Computed values

Ca2ZnN2 (I4/mmm), at 8 GPa by PET-OMAD-S (machine-learned potential) → lowest ω_opt(Γ) (< 0 if imaginary) 151.8 cm⁻¹, orientation-averaged phonon thermal conductivity at room temperature 14.27 W/m·K, κL perpendicular to c at room temperature 14.28 W/m·K, c-axis component of the lattice thermal conductivity tensor at room temperature 14.25 W/m·K, average lattice thermal conductivity of the isotopically pure crystal at room temperature 15.08 W/m·K
Ir3ThB2 (P6/mmm, hexagonal) by r2SCAN → formation enthalpy -0.7 eV atom⁻¹
ZrP (R3m) by r2SCAN → average volume per atom 19 Å³ per atom; vs measured: ZrP (Fm-3m): volume = 18.30 Å³/atom (diffraction)
NbTa3 (Fm-3m, cubic) by r2SCAN → net spin moment 0.0 Bohr magnetons per atom
wurtzite ZnO (P63mc, hexagonal), +2.4% biaxial strain parallel to (0001) by PBEsol → perpendicular strain ε⊥ along the (0001) normal -2.601 %
Cs2PtC2 (P-3m1) by MS2 → calculated minimum vertical band gap 1.305 eV
ReNiF6 (Pn-3, cubic) by r2SCAN+U → maximum local magnetic moment 1.74 μB, magnetization 0.11 T, energy by which FM order is favored over the best competing order -22 meV per magnetic atom
MoWN (R3m, rhombohedral) by r2SCAN → lowest ω_opt(Γ) (< 0 if imaginary) 113.3 cm⁻¹, ab-plane electron-phonon resistivity at room temperature 31.04 micro-ohm cm, c-axis ρe-ph at room temperature 45.87 micro-ohm cm, electron-phonon coupling strength λ 0.668, average distance an electron travels between collisions at room temperature 3.508 nm